Simulation summary

We ran r2SCAN meta-GGA on Ti3RuRh2 in P4/mmm and found that its EFG tensor eigenvalue Vzz for Ru is -0.12 ×10²¹ V/m², its ruthenium electric field gradient (EFG) asymmetry parameter is 0.00, its Ru NQCC (absolute value) is 1.28 MHz, its position of the highest-frequency peak in the ruthenium NQR spectrum is 0.385 MHz, its EFG tensor eigenvalue Vzz for Rh is -2.61 ×10²¹ V/m² and its rhodium electric field gradient (EFG) asymmetry parameter is 0.00. When Ca2CuO2Br in R-3m is calculated with r2SCAN + SOC, the ΔSO is 0.18 eV, the spin splitting of the valence band is 0.00 meV, the k-linear spin-splitting coefficient of the valence band is 0.00 eV Å, the CB spin splitting is 0.00 meV and the CB spin-splitting coefficient α is 0.00 eV Å. When monoclinic copper gallium aluminum sulfide CuGaAl2S5 in C2, No. 5 is calculated with r2SCAN meta-GGA, the net magnetization is 0.00 μB per atom. We ran r2SCAN with HSE06 band edges on hydrogen at an interstitial site (H_i) in tetragonal KNaNdTaO5 in P4/nmm, No. 129 (optimal growth conditions for forming the defect) (remark: further charges may be stable) and found that its defect formation enthalpy with the Fermi energy at midgap is 0.78 eV. We ran r2SCAN+rVV10 on orthorhombic ordered Ba0.75Sr0.25Te in Cmmm, No. 65 (T/K = 600) and found that its a-axis κph within one 100 nm crystallite is 2.2 W/(m K), its intragrain lattice thermal conductivity along b for a grain size of 100 nm is 2.0 W/(m K) and its lattice thermal conductivity κL of an individual 100 nm crystallite along the c axis is 2.3 W/(m K). We ran r2SCAN+rVV10 on triclinic C18H18CoN4O6 in P-1, No. 2 and found that its E_f is -0.33 eV per atom. When rhombohedral CuAsS2 in R-3, No. 148 is calculated with r2SCAN shifted to the HSE06 gap, the n∞ is 2.78, the electronic contribution to the dielectric constant is 7.71, the n at 589 nm is 3.14, the birefringence in the long-wavelength limit is 0.420, the birefringence at 589 nm is 0.627 and the optical absorption edge at 1 μm⁻¹ (direct transitions only) is 2.03 eV. When Sc2AgZn in Pmma is calculated with r2SCAN meta-GGA (remark: metallic, and in good metals electrons carry most of the heat), the Pugh's ductility index (B/G) is 2.14, the longitudinal acoustic velocity is 4.92 km/s, the transverse speed of sound is 2.64 km/s, the Debye-averaged speed of sound is 2.95 km/s, the T_Debye is 328 K and the minimal lattice thermal conductivity (k_min) is 0.79 W/(m K). When orthorhombic LaYO3(001) (outermost layer 2 O, subsurface O) is calculated with r2SCAN meta-GGA, the offset of occupied surface levels above the VB edge is 0.26 eV, the depth of empty surface states below the conduction band minimum is 0.98 eV and the tensile surface stress τ averaged over in-plane directions is 2.0 N/m. When Hg2TcI8 in C2/m is calculated with r2SCAN+rVV10, the EFG tensor eigenvalue Vzz for Tc is 2.50 ×10²¹ V/m², the technetium electric field gradient (EFG) asymmetry parameter is 0.10, the Tc NQCC (absolute value) is 7.81 MHz and the position of the highest-frequency peak in the technetium NQR spectrum is 1.30 MHz. We ran r2SCAN meta-GGA on BaVTeO6 in P-31c and found that its electron effective mass m* is 27.00 m0. We ran r2SCAN meta-GGA on orthorhombic CeBS3 in Pna2_1, No. 33 and found that its E_f is -1.49 eV per atom. When hexagonal palladium lead antimonide Pd3Pb2Sb in P6_3/mmc, No. 194 is calculated with r2SCAN+rVV10, the incompressibility is 108 GPa. When P6_3/mcm Nb5N6(10-12) on a Pnma calcium orthogermanate (100) substrate is calculated with r2SCAN+rVV10 (remark: this method failed a lab check: work of separation), the work of separation is 1.41 J m⁻². When monoclinic ordered TiS0.8Se1.2 in Cm, No. 8 (Cm ordering, 47% unlike pairs) is calculated with r2SCAN+D3(BJ), the atomic volume is 20.7 Å3/atom. When monoclinic SiTe2 in P2_1/c, No. 14 is calculated with r2SCAN+rVV10, the E_f is -0.08 eV per atom. We ran HSE06 hybrid DFT on triclinic Ca2MgCr2O8·2H2O in P-1, No. 2 and found that its theoretical direct band gap is 2.43 eV. When AgCoTe2 in R-3m is calculated with r2SCAN+rVV10, the incompressibility is 64 GPa. When orthorhombic intermetallic Ba2MgPd2Al in Ibam, No. 72 is calculated with r2SCAN+rVV10, the C11 is 46.8 GPa, the C12 is 16.1 GPa, the C13 is 26.4 GPa, the C22 is 17.1 GPa, the C23 is 16.4 GPa and the C33 is 36.0 GPa. When orthorhombic intermetallic TiV5(100) in Cmmm, No. 65 (4.3 Å thick film) is calculated with r2SCAN+D3(BJ)-ATM, the surface formation energy is 2.69 J m⁻². When tetragonal KHF2 is calculated with r2SCAN meta-GGA, the atomic volume is 13.3 Å3/atom. Measurements on it find a volume of 13.68 Å³/atom (diffraction). When triclinic iron protactinium titanium oxide Fe2PaTiO6 in P1, No. 1 is calculated with r2SCAN+U, the EFG tensor eigenvalue Vzz for Ti is 4.76 ×10²¹ V/m², the titanium electric field gradient (EFG) asymmetry parameter is 0.07, the Ti NQCC (absolute value) is 28.4 MHz and the position of the highest-frequency peak in the titanium NQR spectrum is 6.09 MHz. We ran r2SCAN + SOC on cubic intermetallic MnIr7 in Fm-3m, No. 225 and found that its Mn orbital moment for magnetization along the c axis is 0.067 μ_B. When Rb3GdSi2O7 in P63/mmc is calculated with r2SCAN meta-GGA, the spin splitting between the valence band edges is 0.00 eV and the fully spin-polarised energy range at the bottom of the conduction band is 0.03 eV. When monoclinic B15AsSe16 in Cm, No. 8 is calculated with DD-RSH-CAM with spin-orbit coupling, the theoretical energy gap is 1.67 eV. When tetragonal intermetallic LaIrPtGa2 in P4/nmm, No. 129 is calculated with r2SCAN meta-GGA, the lanthanum electric field gradient (EFG) asymmetry parameter is 0.00. We ran PET-OMAD-S+D3(BJ) (machine-learned potential) on C2H18CdN2O12S2 in P-1 (at 1.5 GPa) and found that its atomic volume is 8.4 Å3/atom. When C2H18CdN2O12S2 (P-1) at ambient pressure is measured, the volume is 9.09 Å³/atom (293 K, diffraction). We ran r2SCAN meta-GGA on rhombohedral intermetallic Li4CaBi2 in R-3m, No. 166 and found that its ⟨V_Bader⟩(Li) is 4.2 Å³, its ⟨V_Bader⟩(Ca) is 16.1 Å³ and its ⟨V_Bader⟩(Bi) is 64.7 Å³. When ferroelectric LiTaO3 is calculated with MACE-MPA-0 (machine-learned potential), the Hill-averaged shear modulus GH is 83.51 GPa, the VRH-averaged elastic modulus E is 202.6 GPa, the C11 is 217.8 GPa, the C12 is 47.90 GPa, the C13 is 73.44 GPa and the C33 is 239.8 GPa. As measured, it has a shear modulus of 92.02 GPa (trigonal, 298 K, Hill average of single-crystal elastic constants), a Young's modulus of 200 GPa (approximate value), a C11 of 230 GPa, a C12 of 47 GPa (single crystal, 298 K, constant field), a C13 of 80 GPa (trigonal, single crystal, constant electric field) and a C33 of 275 GPa (single crystal, 298 K). When dilute-limit Cu incorporation in hexagonal zirconium nitride ZrN in P6_3/mmc, No. 194 is calculated with r2SCAN meta-GGA, the misfit volume of Cu is -1.6 Å³ and the solution enthalpy difference (at saturation minus from the element) is 0.00 eV. We ran PBEsol+DMFT on orthorhombic HNiS2 in Pmn2_1, No. 31 and found that its largest local d moment surviving at long times in the paramagnet is 0.068 μ_B, its largest instantaneous d-electron local moment is 1.046 μ_B and its mass enhancement m*/m is 1.173. We ran r2SCAN meta-GGA on PaFeSi in Cmcm and found that its avg. Im ε_inter for λ from 800 to 2500 nm is 42.